First-principles data

Calculations on tetragonal Pt2Si (I4/mmm) with DFT-LDA yield a cell volume per atom of 15.0 A^3/atom. Experiment gives it a volume of 15.49 Å³/atom (diffraction).